Calculated properties

| Crystal | Space group | System | measured | Theory | Remark | Result |
|---|---|---|---|---|---|---|
| Co8P8Te5Se3 | P1, No. 1 | biaxial ε∥ = -3%, (001) plane | - | HSE06 | - | theoretical direct band gap 1.335 eV; mh* (harmonic average over directions) 0.370 mₑ |
| Li3PSe4 | I-42m, No. 121 | - | - | SevenNet-0 (machine-learned potential) | - | C44 8.57 GPa; Poisson's ratio (Voigt–Reuss–Hill average) 0.369; polycrystalline longitudinal elastic wave velocity vl 3.147 km/s; polycrystalline transverse sound velocity 1.435 km/s; elastic Debye temperature θD 167.1 K |
| FeNi4 | I4/m, No. 87 | - | Fe0.2Ni0.8 (alloy, fcc, Fm-3m): density = 8.65 g/cm³ (298 K) | r2SCAN | - | G 93.9 GPa; Young's modulus E 245 GPa; Poisson ratio (ν) 0.31; D_calc 8.95 g/cm3; bulk modulus −V(∂P/∂V) 210 GPa; universal elastic anisotropy index 1.1 |
| BaCuMnS3 | Cmcm, No. 63 | - | - | r2SCAN | - | average volume per atom 20.6 Å^3/atom |
| La2FeAlO6 | R-3 | - | - | HSE06 | - | theoretical VBM–CBM gap 3.72 eV |
| BaCaGe2O6 | P-1 | no spin | - | r2SCAN | - | formation energy per atom -2.47 eV/atom |
| LaNi | Cmcm, No. 63 | - | a = 3.907, b = 10.81, c = 4.396 Å (on the paper's own axes) | r2SCAN | - | length of lattice vector a 3.819 Å; unit cell dimension b 10.984 Å; length of lattice vector c 4.332 Å |
| Ruddlesden–Popper Nd2Ti2O5S2 | - | N incorporated on the S sublattice | - | r2SCAN with HSE06 band edges | further charges may be stable | emission linewidth at 300 K for electron capture by the 0 charge state 0.57 eV |
| CoNi7 | P-6m2, No. 187 | - | - | EAM (force field) | - | polycrystalline shear modulus in the Voigt-Reuss-Hill approximation 72.84 GPa; Hill Young's modulus EH 189.9 GPa; C11 298.4 GPa; C12 140.8 GPa; C13 82.48 GPa; C33 259.4 GPa |
| Ni2CoSe4 | P-1, No. 2 | - | - | r2SCAN | - | distance between the nearest nickel and selenium atoms 2.35 Å; distance between the nearest cobalt and selenium atoms 2.41 Å |
| I4/mcm CuAl2(110) on F-43m SiC(110) | - | - | - | r2SCAN+rVV10 | - | shortest nearest-neighbor distance across the interface 1.97 Å; interface dipole potential -0.502 eV |
| CaO(100) on a rhombohedral Al2O3(0001) substrate | - | - | - | r2SCAN+rVV10 with HSE06 band edges | - | hole barrier from CaO into Al2O3 1.95 eV; electron barrier from Al2O3 into CaO -0.935 eV |
| RhTeCl | C2/m, No. 12 | p-type carriers | - | r2SCAN+SOC | The undoped crystal's own electrons and holes change the coefficient by 10 μV/K or more up to 10¹⁸ per cm³ at 600 K and up to 10¹⁹ at 900 K, and the second set's often at heavier doping and lower temperature too. Those values, of which some even have their sign reversed, hang on the gap, and on giving electrons and holes the same relaxation time. r2SCAN usually makes a gap too narrow. HSE06 gives these bands a gap of 1.63 eV | peak τ-scaled power factor σS²/τ at 300 K 14 ×10¹⁰ W/(m K² s); peak τ-scaled power factor σS²/τ at 600 K 30 ×10¹⁰ W/(m K² s); peak τ-scaled power factor σS²/τ at 900 K 40 ×10¹⁰ W/(m K² s) |
| Ce2Ac2O7 | Fd-3m, No. 227 | - | - | r2SCAN | - | Ac 5f orbital occupancy per atom 0.4; occupied Ac 5f band centre relative to the VBM -1.07 eV; O 2p orbital occupancy per atom 4.7; occupied O 2p band centre relative to the VBM -1.29 eV |
| Ti4V5 | I4/mmm, No. 139 | - | - | PET-OMat-S (machine-learned potential) | - | wavenumber of the lowest-lying optical phonon at the Brillouin zone centre (negative if imaginary) 40.15 cm^-1 |
| Sr2AlRhO6 | Fm-3m, No. 225 | - | - | r2SCAN | - | distance between the nearest aluminum and oxygen atoms 1.89 Å; distance between the nearest rhodium and oxygen atoms 1.95 Å; distance between the nearest strontium and oxygen atoms 2.72 Å |
| Nb3GeC | Cmcm | - | - | r2SCAN | - | avg. Bader charge (Nb) 1.07 e; avg. Bader charge (Ge) -1.33 e; avg. Bader charge (C) -1.88 e |
| Ca2Rh3IrSb4 | P-4m2, No. 115 | - | - | r2SCAN | - | Poisson ratio (ν) 0.39; D_calc 8.37 g/cm3; bulk modulus −V(∂P/∂V) 102 GPa |
| Ag5Al4 | P-1 | - | - | SevenNet-0 (machine-learned potential) | - | average volume per atom 17.0 Å^3/atom |
| W3TeS5 | P31m, No. 157 | (10-13)-oriented surface | - | r2SCAN | may be polar | surface energy per unit area 0.87 J/m2 |
| InGa7N8 | Cm | neutral Ga vacancy, site 2a at 0.5 0 0.01, Ga-rich | - | r2SCAN | - | formation energy 7.31 eV |
| CaCoSi2O6 pyroxene | - | - | static permittivity = 8.5 (monoclinic C2/c, ceramic, at 8-12 GHz, corrected for porosity) | r2SCAN+U and HSE06 | - | low-frequency dielectric constant 8.4 |
| La2AgAs2O | C2/m, No. 12 | under uniaxial strain of +1.6% in the [001] direction, other dimensions fixed | - | PBEsol | - | strain energy Es 1.595 meV atom⁻¹; uniaxial normal stress (compression negative) 1.558 GPa |
| Sc8Ni2Ag | C2/m, No. 12 | - | - | r2SCAN | - | net magnetization 0.00 μB per atom |
| Ga5As3P2 | Cmc2_1, No. 36 | - | GaAs0.6P0.4 (alloy, F-43m): band gap = 1.91 eV (300 K) | HSE06 | - | theoretical minimum direct band gap 1.66 eV; D_calc 4.82 g/cm3; decomposition energy (negative if stable) 13 meV atom⁻¹ |
| Zr2Rh3In | P-3m1, No. 164 | - | - | r2SCAN | - | In 5p orbital occupancy per atom 2.3; band center ε_5p − EF of occupied In states -3.53 eV |
| Zr3N4 | R-3m | neutral N vacancy (4-fold site), 28-atom cell | - | r2SCAN | - | mean radial displacement of the defect's first coordination shell (positive outward) 0.056 Å; maximum atomic displacement in the host lattice 0.200 Å |
| Ca2CuO3 | Immm, No. 71 | - | - | vdW-DF2 | - | bulk elastic modulus 105 GPa |
| CuAuAl4 | P4/mmm | (100) surface, ending in half a plane of CuAl2 over AuAl2 | - | r2SCAN | - | surface energy per unit area 1.45 J/m2 |
| Sc2AsTe | P6_3/mmc, No. 194 | - | - | r2SCAN | - | unscreened Drude plasma frequency ħω_p 3.27 eV; unscreened plasma energy (minimum over polarisation directions) 1.16 eV; lowest plasmon excitation energy 16.99 eV; percentage of solar radiation absorbed by an opaque slab 60 %; visible transmittance T_vis at a film thickness of 10 nm 43 %; spectral extent of optical hyperbolicity 0.47 eV |
| Mg2B2O5 | P-1, No. 2 | native O interstitial | - | DD-RSH-CAM | - | (+/0) CTL above the VBM 1.81 eV; (+/0) CTL below the CBM 7.89 eV; (0/2−) CTL above the VBM 4.16 eV; (0/2−) CTL below the CBM 5.55 eV |
| Ga4BSb5 | Imm2, No. 44 | - | - | PBEsol | - | elastic Debye temperature θD 280.1 K |